HSE03 run on Sb2SnZn (I-42d, No. 122), (110) surface plane, 8.9 Å slab finished: E_vac − E_VBM = 4.8 eV
DFT-PBEsol run on KSnAs, (10-10) film, about 7 Å thick finished: E_vac − E_VBM = 3.2 eV
PET-MAD-S 1.6 (machine-learned potential) run on MgMoN2 (P63/mmc, No. 194), (0001) biaxial strain, ε = -2% finished: atomic volume = 9 Å3/atom [observed: unstrained MgMoN2 (P63/mmc): volume = 9.68 Å³/atom (298 K, diffraction)]
DFT-r2SCAN run on Li2AuBi (F-43m) finished: density ρ = 9.10 g/cm3, cohesive energy of the solid = 2.68 eV/atom, Fermi-level density of states = 0.10 per eV per atom
DFT-r2SCAN run on As2BeK2Rb2 (R-3m, No. 166) finished: atomic volume = 36 Å3/atom
DFT-r2SCAN run on AgLa4LiO8 (Cmmm, No. 65) (remark: or more) finished: largest principal value of the conduction-band effective mass tensor = 50 m_e
linear response in PBEsol run on Pt8Ti (I4/mmm, No. 139) finished: electron-phonon coupling constant λ = 0.31
DFT-r2SCAN run on Al2Co (Fm-3m, No. 225) finished: E_form = -0.2 eV/atom